Calculations on HfTiC2 (P4/mmm) with PET-OMat-S (machine-learned potential) yield a C44 of 145.6 GPa, a Poisson's ratio from the Hill-averaged bulk and shear moduli of 0.221, a longitudinal sound velocity vl (polycrystalline) of 7.015 km/s, a polycrystalline transverse sound velocity of 4.198 km/s and an elastic Debye temperature θD of 613.3 K.
With DFT (PBEsol), we obtain for rock-salt HfN (P = 3 GPa) a C44 of 127.9 GPa, a Poisson's ratio from the Hill-averaged bulk and shear moduli of 0.257, a longitudinal sound velocity vl (polycrystalline) of 6.171 km/s, a polycrystalline transverse sound velocity of 3.527 km/s and an elastic Debye temperature θD of 521.4 K. In experiments on HfN (NaCl type, Fm-3m) at ambient pressure, the Debye temperature is 291 K (298 K, diffraction, X-ray Debye-Waller factors). In experiments on HfN (cubic, Fm-3m) at ambient pressure, the Poisson's ratio is 0.25. In experiments on HfN (rock salt, Fm-3m) at ambient pressure, the C44 is 150 GPa.
Calculations on InScN2 (P3m1) with PET-OMAD-S (machine-learned potential) yield a C44 of 43.90 GPa, a Poisson's ratio from the Hill-averaged bulk and shear moduli of 0.349, a longitudinal sound velocity vl (polycrystalline) of 6.185 km/s, a polycrystalline transverse sound velocity of 2.979 km/s and an elastic Debye temperature θD of 406.4 K.
Calculations on tetragonal PbTiO3 (P4mm) with PET-OMAD-S (machine-learned potential) yield a C44 of 54.01 GPa, a Poisson's ratio from the Hill-averaged bulk and shear moduli of 0.262, a longitudinal sound velocity vl (polycrystalline) of 4.081 km/s, a polycrystalline transverse sound velocity of 2.318 km/s and an elastic Debye temperature θD of 329.4 K. As measured, it has a C44 of 69 GPa (tetragonal), a Poisson's ratio of 0.2 (perovskite, ceramic, approximate) and a Debye temperature of 337 K (polycrystal, calorimetric, specific heat).
With PET-OMAD-S (machine-learned potential), we obtain for GaBPSb (P3m1) a C44 of 46.93 GPa, a Poisson's ratio from the Hill-averaged bulk and shear moduli of 0.232, an empirical Vickers hardness estimate of 8.583 GPa, a longitudinal sound velocity vl (polycrystalline) of 5.637 km/s, a polycrystalline transverse sound velocity of 3.330 km/s and an elastic Debye temperature θD of 412.4 K.
With SevenNet-0 (machine-learned potential), we obtain for Al3CuAg (P3m1) a C44 of 14.69 GPa, a Poisson's ratio from the Hill-averaged bulk and shear moduli of 0.457, a longitudinal sound velocity vl (polycrystalline) of 4.533 km/s, a polycrystalline transverse sound velocity of 1.270 km/s and an elastic Debye temperature θD of 169.0 K.
Calculations on sphalerite (ZnS) with DFT (PBEsol) yield a C44 of 48.11 GPa, a Poisson's ratio from the Hill-averaged bulk and shear moduli of 0.308, a longitudinal sound velocity vl (polycrystalline) of 5.442 km/s, a polycrystalline transverse sound velocity of 2.869 km/s and an elastic Debye temperature θD of 356.3 K. In experiments on it, the C44 is 45.1 GPa (cubic, single crystal, 298 K, adiabatic), the Poisson's ratio is 0.32 (polycrystal, 298 K, multispectral grade, vapor deposited), the longitudinal speed of sound is 5.398 km/s (295 K, Voigt-Reuss-Hill average of measured elastic constants), the transverse speed of sound is 2.56 km/s (sphalerite) and the Debye temperature is 315 K (zincblende).
Calculations on CsCl-type RuHf with DFT (PBEsol) yield a C44 of 86.18 GPa, a ħω_p (directional average) of 4.398 eV, a ρ0λ averaged over transport directions of 21.08 10⁻¹⁶ Ω m², a Poisson's ratio from the Hill-averaged bulk and shear moduli of 0.289, a longitudinal sound velocity vl (polycrystalline) of 5.013 km/s and a polycrystalline transverse sound velocity of 2.729 km/s.